Zr3RuCu2 (P-3m1) was studied in DFT-r2SCAN, where its E_above_hull equals 38 meV/atom, its cohesion energy equals 5.50 eV per atom, its total DOS at the Fermi energy equals 0.75 per eV per atom, its Sommerfeld constant without mass enhancement equals 10.68 mJ/(mol K²) and its density ρ equals 8.02 g/cm³.
Pt2NbTaS6Se2 (Cm, monoclinic) was studied in PBEsol+DMFT, where its linear specific heat coefficient γ equals 14.71 mJ/(mol K²).
Within DFT-r2SCAN, Al3ZnAg2 (P6_3/mmc, hexagonal) is found to have an E_above_hull of 45 meV/atom, a cohesion energy of 2.99 eV per atom, a total DOS at the Fermi energy of 0.34 per eV per atom, a Sommerfeld constant without mass enhancement of 4.74 mJ/(mol K²) and a density ρ of 6.22 g/cm³.
CoYGe (Pnma, orthorhombic) was studied in DFT-r2SCAN, where its E_above_hull equals 26 meV/atom, its cohesion energy equals 4.87 eV per atom, its total DOS at the Fermi energy equals 0.46 per eV per atom, its Sommerfeld constant without mass enhancement equals 3.27 mJ/(mol K²) and its density ρ equals 6.83 g/cm³. As measured, it has a Sommerfeld coefficient of 6.6 mJ/(mol K²) (below 10 K, from the specific heat, on a single crystal).
PbMgCa (Pnma, orthorhombic) was studied in DFT-r2SCAN, where its E_above_hull equals 0.0 meV/atom, its cohesion energy equals 2.78 eV per atom, its total DOS at the Fermi energy equals 0.04 per eV per atom, its Sommerfeld constant without mass enhancement equals 0.27 mJ/(mol K²), its density ρ equals 5.42 g/cm³ and its ΔHf (incl. SOC) equals -0.592 eV per atom.
CoVO4 (Cmcm) was studied in r²SCAN+U, where its CV at 50 K equals 7.2 J/(mol K), its CV at 100 K equals 30.0 J/(mol K), its CV at 200 K equals 75.0 J/(mol K), its CV at 298 K equals 102.0 J/(mol K), its CV at 600 K equals 133.2 J/(mol K) and its CV at 1000 K equals 143.4 J/(mol K).
Within DFT-r2SCAN, BiP5 (P2_1/m, monoclinic) is found to have a cohesion energy of 3.16 eV per atom, a total DOS at the Fermi energy of 0.03 per eV per atom, a Sommerfeld constant without mass enhancement of 0.42 mJ/(mol K²), a density ρ of 4.54 g/cm³ and a ΔHf (incl. SOC) of 0.071 eV per atom.
Within DFT-r2SCAN, CdMgSe2 (P-4m2, tetragonal) is found to have an αV/3 (300 K) of 5.034 ppm/°C, a mean Gruneisen parameter ⟨γ⟩ (300 K) of 0.543, a constant-pressure heat capacity (Cp) at 300 K of 94.24 J/(mol K) and a S at 298.15 K of 149.64 J/(mol K).
Within DFT-r2SCAN, Mo8Zr3Sc (R3m, rhombohedral) is found to have an E_above_hull of 0.0 meV/atom, a cohesion energy of 5.61 eV per atom, a total DOS at the Fermi energy of 0.56 per eV per atom, a Sommerfeld constant without mass enhancement of 15.8 mJ/(mol K²) and a density ρ of 8.27 g/cm³.
Within r²SCAN+rVV10, non-crystalline IZO (In:Zn = 77:23) (remark: a learned potential made the glass) is found to have a vibrational entropy S_vib at 300 K of 2.75 k_B per atom and a zero-point vibrational energy of 58.9 meV/atom.
Ag5Ni2La4 (P2/m, monoclinic) was studied in DFT-r2SCAN, where its E_above_hull equals 48 meV/atom, its cohesion energy equals 3.83 eV per atom, its total DOS at the Fermi energy equals 0.73 per eV per atom, its Sommerfeld constant without mass enhancement equals 18.9 mJ/(mol K²) and its density ρ equals 7.68 g/cm³.
Within PBEsol+DMFT, NbAl (Pnma) is found to have a linear specific heat coefficient γ of 3.214 mJ/(mol K²).